Simulation summary

Q: What does r²SCAN give for VCrRhIr (No. 47)?
A: The formation energy from the elements is -0.3 eV atom⁻¹.

Task: estimate the r2SCAN+D3(BJ) result for TiPt2S2Se4 (Cm).
Answer: formation energy from the elements -0.8 eV atom⁻¹

Task: estimate the PET-OMat (a learned potential that was trained on PBE), at its own relaxed structure and not DFT's result for TiBr4 (Pa-3).
Answer: formation energy from the elements -1.2 eV atom⁻¹
In experiments on it, the formation enthalpy is -616.5 kJ/mol (powder, 298.15 K, calorimetry of the direct reaction of titanium with bromine).

Q: What does r²SCAN give for WMo<sub>2</sub>NiB<sub>3</sub> (No. 63)?
A: The formation energy from the elements is -0.5 eV atom⁻¹.